First-principles data

r²SCAN run on MgZnSn (space group F-43m) (remark: metallic, and in good metals electrons carry most of the heat) finished: electron thermal conductivity ke at 300 K (WF law) = 50 W/m·K, ratio of bulk to shear moduli (K/G) = 1.88, longitudinal sound velocity = 4.28 km s⁻¹, transverse speed of sound = 2.39 km s⁻¹, Debye sound velocity vD = 2.66 km s⁻¹, TD = 284 K, minimum phonon thermal conductivity = 0.65 W/m·K
r2SCAN+rVV10 run on Sn2Sr2AsP (space group P4mm) (remark: metallic, and in good metals electrons carry most of the heat) finished: electronic thermal conductivity at 300 K from the Wiedemann–Franz law (r2SCAN) = 14 W/m·K, ratio of bulk to shear moduli (K/G) = 1.77, longitudinal sound velocity = 4.01 km s⁻¹, transverse speed of sound = 2.28 km s⁻¹, Debye sound velocity vD = 2.53 km s⁻¹, TD = 246 K, minimum phonon thermal conductivity = 0.50 W/m·K
r²SCAN run on CoTa4Si (space group I422) (remark: metallic, and in good metals electrons carry most of the heat) finished: electron thermal conductivity ke at 300 K (WF law) = 9.3 W/m·K, ratio of bulk to shear moduli (K/G) = 2.01, longitudinal sound velocity = 5.15 km s⁻¹, transverse speed of sound = 2.82 km s⁻¹, Debye sound velocity vD = 3.14 km s⁻¹, TD = 374 K, minimum phonon thermal conductivity = 0.96 W/m·K [experiment: CoTa4Si (P4/mcc): Debye temperature = 346 K (polycrystal, calorimetric, heat capacity at 0.6-10 K)]
r²SCAN run on TaAu5 (space group P-62m) (remark: metallic, and in good metals electrons carry most of the heat) finished: electron thermal conductivity ke at 300 K (WF law) = 46 W/m·K, ratio of bulk to shear moduli (K/G) = 3.80, longitudinal sound velocity = 3.62 km s⁻¹, transverse speed of sound = 1.60 km s⁻¹, Debye sound velocity vD = 1.80 km s⁻¹, TD = 207 K, minimum phonon thermal conductivity = 0.57 W/m·K
r2SCAN+rVV10 run on BaSrZnGa (space group R3m) (remark: metallic, and in good metals electrons carry most of the heat) finished: electronic thermal conductivity at 300 K from the Wiedemann–Franz law (r2SCAN) = 6.6 W/m·K, ratio of bulk to shear moduli (K/G) = 1.75, longitudinal sound velocity = 2.77 km s⁻¹, transverse speed of sound = 1.58 km s⁻¹, Debye sound velocity vD = 1.76 km s⁻¹, TD = 158 K, minimum phonon thermal conductivity = 0.30 W/m·K